| Formula | Symmetry | Case | Method | Remark | Result | lab value |
|---|---|---|---|---|---|---|
| hexagonal ScAlCO | P6<sub>3</sub>mc | - | r²SCAN | - | volume 11.6 Å³ per atom | ScAlCO (R-3m): volume = 11.55 Å³/atom (293 K, diffraction) |
| Mg2Pt2Sn | Immm | - | r²SCAN | - | electrons per atom (filled shells, Pt 5d) 9.3; band centre from the Fermi level (filled shells, Pt 5d) -3.65 eV; electrons per atom (filled shells, Sn 5s) 1.6; band centre from the Fermi level (filled shells, Sn 5s) -8.16 eV; electrons per atom (filled shells, Sn 5p) 3.3; band centre from the Fermi level (filled shells, Sn 5p) -3.92 eV | - |
| Ti3PtS8 | R-3m | +3% biaxial strain in the (0001) plane | HSE06+D3 | - | calculated smallest direct gap 1.099 eV; energy relative to the unstrained cell 14.99 meV/atom; mean in-plane stress, positive in tension 4.128 GPa | - |
| triclinic C<sub>3</sub>H<sub>11</sub>N<sub>6</sub>O<sub>3</sub>PS<sub>2</sub> | P-1 | - | r2SCAN+rVV10 | - | electrons per atom (filled shells, O 2p) 4.7; band centre from the valence band top (filled shells, O 2p) -3.59 eV; electrons per atom (filled shells, N 2p) 4.0; band centre from the valence band top (filled shells, N 2p) -6.13 eV; electrons per atom (filled shells, S 3p) 4.6; band centre from the valence band top (filled shells, S 3p) -1.36 eV | - |
| tetragonal ordered Hf<sub>0.5</sub>Zr<sub>0.5</sub>SiO<sub>4</sub> | I-4m2 | - | r²SCAN | - | density 5.782 g/cm³; mean distance to the nearest neighbour 1.707 Å; lattice constant a 6.603 Å; lattice constant c 5.980 Å; mean distance from Si to its 4 nearest neighbours 1.623 Å | - |
| MgSb2 | Immm | - | r2SCAN+rVV10 | - | permittivity at 633 nm (ε1) -7.9; permittivity at 633 nm (ε2) 30 | - |
| monoclinic GeSe<sub>3</sub> | P2<sub>1</sub>/c | - | r2SCAN+rVV10 | - | volume 27.6 Å³ per atom | - |
| tetragonal ScPd<sub>5</sub>S | P4/mmm | (100) surface plane, top layer half a plane of ScPd<sub>2</sub>, then Pd<sub>3</sub>S | r²SCAN | - | tensile surface stress averaged over directions 1.2 N/m | - |
| Ba4Nb0.25Ta1.75O9 | P63/m | random alloy | HSE06 | - | gaps to the conduction edge at other points (Γ) 5.67 eV | - |
| Ba2MgP2 | Cmc21 | - | HSE06 + spin-orbit coupling | - | undoped Seebeck coefficient (900 K) -420 μV/K | - |
| monoclinic Ag<sub>6</sub>Se<sub>2</sub>F | C2/m | - | r²SCAN | - | field gradient Vzz (Se) 10.9 ×10²¹ V/m²; field gradient's asymmetry (Se) 0.69; field gradient Vzz (F) -5.67 ×10²¹ V/m²; field gradient's asymmetry (F) 0.26 | - |
| La3Co2Cu4 | C2/m | - | r²SCAN | - | states at the Fermi level per eV per atom of its element (La 5d) 0.88; states at the Fermi level per eV per atom of its element (La 4f) 0.092; states at the Fermi level per eV per atom of its element (Co 3d) 0.94; states at the Fermi level per eV per atom of its element (Cu 3d) 0.11 | - |
| orthorhombic K<sub>2</sub>SeO<sub>4</sub> | Pnma | - | r2SCAN shifted to the HSE06 gap | - | refractive index at long wavelengths 1.60; electronic permittivity 2.55; refractive index at 589 nm 1.61; birefringence at long wavelengths 0.015; birefringence at 589 nm 0.015; Abbe number 60 | refractive index = 1.535 (orthorhombic, at 589 nm, least principal value, 298 K) |
| C13H11NSSe | P-1 | - | HSE06 | - | calculated least direct gap 3.05 eV; calculated band gap with spin-orbit coupling 3.02 eV | - |
| Fm-3m Pt(111)/Pm-3n Nb<sub>3</sub>Sn(111) interface | - | - | r2SCAN+rVV10 | - | work of separation 4.91 J/m²; shortest distance across 2.57 Å; contact potential 2.07 eV | - |
| monoclinic InSbF<sub>6</sub> | C2/m | - | r²SCAN | - | lowest optical phonon at the zone centre (negative if imaginary) -29.58 cm⁻¹; mean electronic relative permittivity 2.593; long-wavelength refractive index (mean over directions) 1.610 | - |
| Mg3In3Ga2 | C2/m | - | r²SCAN | - | volume 21.6 Å³ per atom | - |
| PdSe6Br2 | P-1 | - | HSE06 + spin-orbit coupling | - | undoped Seebeck coefficient (900 K) -268 μV/K | - |
| BeMg4Se3Te2 | Imm2 | - | MACE-MPA-0 (machine-learned potential) | - | lowest optical phonon at the zone centre (negative if imaginary) 34.43 cm⁻¹ | - |
| monoclinic C<sub>18</sub>H<sub>10</sub>S<sub>2</sub> | P2<sub>1</sub>/c | - | r2SCAN+rVV10 | - | electron density of states mass 8.9 m_e; effective density of conduction states at 300 K 6.7e+20 per cm³; distance to the next conduction band 0.00 eV; hole mass 18 m_e; hole density of states mass 13 m_e; effective density of valence states at 300 K 1.2e+21 per cm³ | - |
| amorphous La59Hf31Zr5Te5 oxide | - | - | r2SCAN+rVV10 | a learned potential made the glass; this method failed its lab check; its conductivities tend to be low | Allen-Feldman thermal conductivity (600 K) 0.812 W/(m K) | - |
| orthorhombic TiMnB<sub>3</sub> | Cmcm | - | r²SCAN | - | states at the Fermi level per eV per atom of its element (Ti 3d) 0.35; states at the Fermi level per eV per atom of its element (Mn 3d) 0.53; states at the Fermi level per eV per atom of its element (B 2p) 0.057 | - |
| Mg3PtAg2 | P-3m1 | - | r²SCAN | metallic, and in good metals electrons carry most of the heat | bulk over shear modulus 2.56; longitudinal sound speed 4.13 km/s; transverse sound speed 2.09 km/s; mean sound speed 2.35 km/s; Debye temperature 272 K; minimum lattice thermal conductivity 0.70 W/(m K) | - |
| tetragonal La<sub>6</sub>CoCl<sub>11</sub> | P4<sub>2</sub>/n | - | r2SCAN+rVV10 | - | mean Bader basin volume (La) 22.5 Å³; mean Bader basin volume (Co) 26.9 Å³; mean Bader basin volume (Cl) 27.3 Å³ | - |